Simulation summary

| Formula | Space group | Case | Theory | Remark | Result | experiment |
|---|---|---|---|---|---|---|
| HfZrO4 | Pc | Al on Zr's site next to Ga on Hf's site, an ordered alloy | DFT-r2SCAN | some electrons of Al_Zr–Ga_Hf(-4) may be the host's own; the host may rearrange around Al_Zr–Ga_Hf(-4); some electrons of Ga_Hf(-3) may be the host's own; the host may rearrange around Ga_Hf(-3) | Eb for Al_Zr^{-1} + Ga_Hf^{-3} ⇌ (Al_Zr–Ga_Hf)^{-4} (isolated defects minus complex) -0.12 eV | - |
| TiW6 | R-3m, no. 166 | - | DFT-HSE06 | - | lowest optical-branch frequency at the BZ center (negative for an imaginary mode) 139.8 cm-1 | - |
| Ni2Co3Te3O16 | Cm, no. 8 | - | r²SCAN+U | - | magnetic polarization J 0.21 T | - |
| Rb2Zn3RuF12 | R-3m, no. 166 | - | DFT-r2SCAN | - | energy above the hull (EAH) 52 meV per atom; cohesive energy per atom 3.81 eV atom⁻¹; density 4.06 g/cc | - |
| fluorite-type lanthanum dihydride | Fm-3m, no. 225 | - | DFT-r2SCAN | - | theoretical electronic band gap 0.0 eV | band gap 0 eV (a metal, no gap) |
| Y4CoSn8 | Pmm2, no. 25 | - | DFT-r2SCAN | - | average QTAIM atomic volume of Y 17.3 Å^3; average QTAIM atomic volume of Co 16.3 Å^3; average QTAIM atomic volume of Sn 29.9 Å^3 | - |
| Lu2O3 (lutetium oxide) | Ia-3, no. 206 | - | DFT-r2SCAN | - | atomic volume 14 Å³/atom | volume 14.04 Å³/atom (diffraction) |
| CsCl-type cobalt monosilicide | Pm-3m, no. 221 | - | OFR2 | - | net magnetization 0.4 μB/atom | - |
| Nb8Au | I4/mmm, no. 139 | - | DFT-r2SCAN | - | ωp 4.68 eV; Fermi velocity vF (rms) 4.37 ×10⁵ m/s; ρλ 10.3 ×10⁻¹⁶ Ω m²; ωp,min 4.25 eV; Drude plasma energy (maximum over directions) 5.43 eV; resistivity scaling figure of merit ρλ for the best axis 7.69 ×10⁻¹⁶ Ω m² | - |
| RbKCl6 | P2/m, no. 10 | - | r²SCAN+rVV10 | - | hole effective mass along a direction 26° from [101] 2.3 mₑ; effective hole mass mh parallel to [10−1] 6.4 mₑ; hole effective mass along b 7.7 mₑ | - |
| Ca2MoNi3P4 | P-4m2, no. 115 | - | DFT-r2SCAN | - | average QTAIM atomic volume of Ca 12.2 Å^3; average QTAIM atomic volume of Mo 16.0 Å^3; average QTAIM atomic volume of Ni 12.7 Å^3; average QTAIM atomic volume of P 17.9 Å^3 | - |
| hexagonal BaVSe3 | P6_3/mmc, no. 194 | - | DFT-r2SCAN | - | unsigned quadrupole coupling constant (QCC) of V 0.474 MHz; highest ν_NQR(V) 0.101 MHz; principal component of the electric field gradient at the selenium site -5.81 ×10²¹ V/m²; quadrupole asymmetry parameter for selenium 0.00 | - |
| Hg2OI | C2/c | - | r²SCAN+rVV10 shifted to the HSE06 gap | - | RI (λ = 589 nm, ⊥ ab plane) 2.71; refractive index at 589 nm for light polarized along b 2.98; real part of the refractive index for E ∥ a at 589 nm 3.37 | - |
| BaPdSc2Se4 | Cmcm | - | DFT-r2SCAN | - | theoretical electronic band gap 0.6 eV | - |
| NaLiNb2S4 | P-3m1, no. 164 | - | DFT-r2SCAN | - | E_f -1.5 eV atom⁻¹ | - |
| K7O2BrCl2 | I4/mmm, no. 139 | - | r²SCAN+rVV10 | - | average electron effective mass 0.50 mₑ | - |
| Bi2O2Te (bismuth oxytelluride) | I4/mmm, no. 139 | tellurium vacancy | r²SCAN with HSE06 band edges | further charges may be stable | charge-state transition level (+2/+1) referenced to the VBM 0.29 eV; charge-state transition level (+2/+1) under the CBM 0.00 eV; charge-state transition level (+1/0) referenced to the VBM 0.30 eV; charge-state transition level (+1/0) under the CBM 0.00 eV | - |
| YCu4As2 | P4_2/mnm, no. 136 | - | DFT-r2SCAN | - | ωp 4.12 eV; Fermi velocity vF (rms) 6.06 ×10⁵ m/s; ρλ 19.4 ×10⁻¹⁶ Ω m²; ωp,min 3.99 eV; Drude plasma energy (maximum over directions) 4.19 eV; resistivity scaling figure of merit ρλ for the best axis 18.7 ×10⁻¹⁶ Ω m² | - |
| Nb5V2N8 | Cmcm | - | DFT-r2SCAN | - | density 7.13 g/cc; E_compound − E_competing phases 66 meV per atom; cohesive energy per atom 6.56 eV atom⁻¹; electronic density of states at the Fermi level N(EF) 0.23 per eV per atom | - |
| NaTa3O8 | Ibam | Mn on Ta's site, site 8j at 0.24 0.26 0 | DFT-HSE06 | - | charge-state transition level (+2/0) referenced to the VBM 0.40 eV; charge-state transition level (+2/0) under the CBM 3.83 eV; charge-state transition level (0/-1) referenced to the VBM 0.70 eV; charge-state transition level (0/-1) under the CBM 3.54 eV; charge-state transition level (-1/-2) referenced to the VBM 1.94 eV; charge-state transition level (-1/-2) under the CBM 2.29 eV | - |
| WBr2Cl2 | C2/m | - | r²SCAN+U+rVV10 | - | net magnetization 0.0 μB/atom | - |
| Ti2PSe | R3m, no. 160 | - | DFT-r2SCAN | - | principal component of the electric field gradient at the phosphorus site 0.53 ×10²¹ V/m²; quadrupole asymmetry parameter for phosphorus 0.00; principal component of the electric field gradient at the selenium site 4.42 ×10²¹ V/m²; quadrupole asymmetry parameter for selenium 0.00 | - |
| Tb4PtGa12 | Im-3m, no. 229 | - | DFT-r2SCAN | - | atomic volume 19 Å³/atom | - |
| VZnAl2 | P4/mmm | - | DFT-r2SCAN | - | g(EF) 0.34 per eV per atom | - |
| C11H9ClO4 | P2_1, no. 4 | - | r²SCAN+rVV10 | - | principal component of the electric field gradient at the chlorine site 35.2 ×10²¹ V/m²; quadrupole asymmetry parameter for chlorine 0.16; unsigned quadrupole coupling constant (QCC) of Cl 69.4 MHz; highest ν_NQR(Cl) 34.9 MHz | - |
| Fr3IF2 | Immm, no. 71 | - | DFT-HSE06 | - | theoretical electronic band gap 4.7 eV | - |
| MoCrNiRu | Pmmm, no. 47 | - | DFT-r2SCAN | - | C44 170 GPa; C55 164 GPa; C66 178 GPa | - |
| Ca(BC4N4)2·3H2O | P-1 | - | r²SCAN+rVV10 | - | C24 -5.7 GPa; C25 -0.5 GPa; C26 -0.7 GPa; C34 -3.1 GPa; C35 1.1 GPa; C36 -1.2 GPa | - |
| LaIn3 | P63/mmc | - | DFT-r2SCAN | - | ρλ product along the least favorable axis 26.0 ×10⁻¹⁶ Ω m² | - |
| Y3CoAl3 | Cmcm, no. 63 | - | DFT-r2SCAN | - | bulk modulus K 71 GPa | - |
| Ca2MoO4 | Pbca, no. 61 | - | r²SCAN+U shifted to the HSE06 gap | - | refractive index in the long-wavelength limit 2.13; optical dielectric constant 4.54; refractive index at 589 nm 2.22; Δn (long-wavelength limit) 0.052; refractive-index anisotropy at 589 nm 0.078; threshold energy for direct absorption of 1 per micrometer 1.99 eV | - |
| In2Ga6Se7S | P3m1, no. 156 | - | DFT (LDA) | - | average electron effective mass 0.11 mₑ | - |